Calculated properties

Calculations on monoclinic Ge3O8Zn2 (No. 12) with r2SCAN yield a volume of 10 A^3/atom. Measurements on Ge3O8Zn2 (P4332) find a volume of 10.65 Å³/atom (diffraction). With r2SCAN, we obtain for monoclinic Cu6Au2Al intermetallic (No. 12) a density of states at the Fermi level of 0.26 per eV per atom.